First-principles data

r2SCAN+rVV10 gives monoclinic Mg(ClO4)2·2H2O (No. 12) a main component V_zz of the EFG tensor at Mg of -1.69 ×10²¹ V/m², a magnesium electric field gradient (EFG) asymmetry parameter of 0.01, an abs(C_Q) for Mg of 8.12 MHz, a max. NQR freq. (Mg) of 2.43 MHz, a main component V_zz of the EFG tensor at H of 4.16 ×10²¹ V/m² and a hydrogen electric field gradient (EFG) asymmetry parameter of 0.13.
HSE06 gives BaTiV2O8 (P-3m1) an optical permittivity ε_opt of 3.94, an index of refraction (n) of 1.98, an optical birefringence of 0.106, a below-gap reflectance of 0.109 and an electronic part of the polarisability (α_el) of 22.1 Å³ per formula unit.
r²SCAN gives CrB-type HfAl (Cmcm) a Hf RMS displacement per axis at 0 K of 0.031 Å and an Al RMS displacement per axis at 0 K of 0.049 Å.
r²SCAN predicts that orthorhombic GeNi2Pt3 (No. 65) has an average Bader charge of Ni of 0.39 e, an average Bader charge of Pt of -0.49 e and an average Bader charge of Ge of 0.70 e.
r²SCAN gives orthorhombic FeGdO3 (No. 62) a mean combined spin moment of each Gd atom and the polarization it induces of 6.99 μ_B and a mean combined spin moment of each Fe atom and the polarization it induces of 4.71 μ_B.
r²SCAN predicts that VTa4 (R-3m) has a theoretical E_gap of 0.00 eV.
r²SCAN gives rhombohedral C3TiV3 (No. 160) an a of 2.970 Å, a unit cell dimension c of 28.12 Å, a theoretical density of 5.488 g/cm³, a mean nearest-neighbour distance of 2.039 Å, a minimum first-shell distance around V of 1.974 Å and a first-shell V bond distance (max.) of 2.133 Å.
r²SCAN predicts that rhombohedral B2Ba3Rh7 (No. 166) has an interband contribution to ε_2 at 3 eV of 12 and an interband contribution to ε_2 at 5 eV of 7.3.
rVV10 gives monoclinic Ge3Se3SnTe (No. 6) a lowest optical phonon frequency at Γ (imaginary shown as negative) of 26.35 1/cm.
r2SCAN+SOC gives cubic AuGaSc2 (No. 225) a cell volume per atom of 19.2 A^3/atom.
Measurements on CSi (3C, F-43m) at ambient pressure find a smallest direct gap of 6.0 eV (298 K). GLLB-SC predicts that 8H-CSi (No. 186) (at 7.5 gigapascals) has a theoretical E_g^dir of 4.103 eV.
r2SCAN+rVV10 gives cubic AuZn (110)/orthorhombic LaRh (010) a work per unit area to separate the interface into two free surfaces of 1.99 J m⁻², a d_min (film–substrate) of 2.62 Å and a Φ(film) − Φ(substrate) of 2.09 eV.
Experiment gives KFeO2 (Pbca) a volume of 15.55 Å³/atom (diffraction). r²SCAN gives KFeO2 (Cc) a cell volume per atom of 19.8 A^3/atom.
r²SCAN predicts that Ca3Ti2O7 (Cmc21) has a wavenumber ν̃ of the most intense IR line of 126 1/cm, an absolute infrared intensity of the most intense band of 2976 km/mol, a sum of infrared (IR) band intensities of 18940 km/mol and a largest ω_LO among the polar modes of 792 1/cm.
HSE06 gives tetragonal S2Si (No. 122) a theoretical minimum direct band gap of 4.33 eV and a theoretical SOC-corrected band gap of 4.20 eV.
r²SCAN predicts that Dy2TiO5 (Pnma) has a stiffness coefficient c11 of 218 GPa, a stiffness coefficient c12 of 96.7 GPa, a stiffness coefficient c13 of 105 GPa, a stiffness coefficient c22 of 260 GPa, a stiffness coefficient c23 of 125 GPa and a stiffness coefficient c33 of 249 GPa.
r²SCAN predicts that tetragonal CrGa2Ir4Mg (No. 123) has an abs(C_Q) for Cr of 2.18 MHz and a max. NQR freq. (Cr) of 1.24 MHz.
rev-vdW-DF2 predicts that Bi3InS6 (P21/m) has an E_f of -0.43 eV per atom.
r²SCAN predicts that tetragonal Ag2Hf (No. 139) has a CIELAB lightness L* of 78, an a* coordinate in CIELAB color space of 0.00, a b* coordinate in CIELAB colour space of 2 and a colour coordinate C* (CIELAB) of 2.
r²SCAN predicts that tetragonal Fe2Si2U (No. 139) has an unscreened intraband plasma energy of 3.63 eV, a lowest of the three principal unscreened plasma energies of 3.31 eV, a lowest-energy plasmon of 17.11 eV, a solar-weighted absorptance of an optically thick sample of 46 %, a visible light transmittance of a 10 nm film of 26 % and a width of the photon-energy range with hyperbolic dispersion of 0.00 eV.
r²SCAN gives monoclinic SSc4Se5 (No. 12) (uniaxially strained by +1.6% along [100]) a first-shell Sc bond distance (max.) of 2.842 Å and an average transverse strain of -0.410 %.
r²SCAN gives cubic AsNiSc (No. 216) (remark: signs depend on the cell's orientation) a piezoelectric stress constant (e14) of 0.39 C m⁻².
Hartree-Fock predicts that monoclinic Ga2S2Se (No. 9) (-3% biaxial strain parallel to (001)) (remark: without LO-TO splitting) has a highest Γ-point phonon frequency of 435 1/cm.
r²SCAN predicts that rhombohedral Li3Pd3Zn2 (No. 160) has a number of electrons in occupied 4d states per Pd atom of 9.6, a normalized first moment of the occupied Pd 4d projected density of states about E_F of -2.95 eV, a number of electrons in occupied 3d states per Zn atom of 10 and a normalized first moment of the occupied Zn 3d projected density of states about E_F of -7.21 eV.